Computed values

formula; space group; system; functional; result; experimental value
alpha-N5P3; C2/c; -; r2SCAN; volume per atom 12.3 Å3/atom; N5P3 (Imm2): volume = 9.25 Å³/atom (diffraction)
tetragonal AgCu2Ru; P4/mmm; -; r2SCAN; "DOS near E_F (about ±0.2 eV) 0.520 states/eV per atom; ħω_p (directional average) 5.606 eV; unscreened plasma energy in the basal plane 4.832 eV; bare c-axis plasma frequency ω_p,c 6.899 eV; (ρλ)_avg over directions 10.20 10⁻¹⁶ Ω m²; ab-plane ρ × λ 14.36 10⁻¹⁶ Ω m²"; -
hcp Hf; P63/mmc; -; PBEsol; "DOS near E_F (about ±0.2 eV) 0.806 states/eV per atom; average v_F 3.926 10⁵ m/s; Voigt–Reuss–Hill shear modulus 56.65 GPa; modulus of elasticity (Hill average) 146.0 GPa; stiffness matrix element C11 190.5 GPa; stiffness matrix element C12 75.25 GPa"; shear modulus = 56 GPa (hcp), Young's modulus = 138 GPa (hcp), C11 = 188.1 GPa (hexagonal, single crystal, 298 K), C12 = 77 GPa (experimental value quoted from Landolt-Börnstein)
LiTiN3; C2/m; -; r2SCAN+D4; crystallographic density D_x 3.38 g/cm3; -
wurtzite SeZn (10-10) surface; -; 3.4 Å film; LDA; valence band maximum below the vacuum level 5.81 eV; SeZn (F-43m): surface ionisation energy = 6.7 eV (approximate value)
rhombohedral C2HfTiW; R3m; on the lattice of HfVWC2; r2SCAN; "avg. NN distance r_NN 2.146 Å; mean distance between the titanium site and the 6 closest atoms 2.171 Å"; -
tetragonal BeCd2Se3; I-4m2; -; mBJ; m_h* (harmonic average over directions) 0.430 m0; -
Li5Cu2Al; R-3m; -; PBE; volume per atom 14.9 Å3/atom; -
TaNi3; P63/mmc; -; r2SCAN; volume per atom 12.0 Å3/atom; TaNi3 (Pmmn): volume = 12.34 Å³/atom (diffraction)
orthorhombic AlO4Os; Cmmm; -; r2SCAN; ΔE_f -1.99 eV atom⁻¹; -
fluorite CaF2; -; at 4 GPa; PBEsol; m_h* (harmonic average over directions) 1.864 m0; -
tetragonal F13K3Mg2Ti2; I4/mmm; -; r2SCAN+U; "maximum local moment m_max 0.66 μB; magnetization 0.00 T; energy advantage of parallel spin alignment over the best alternative arrangement -15 meV per magnetic atom"; -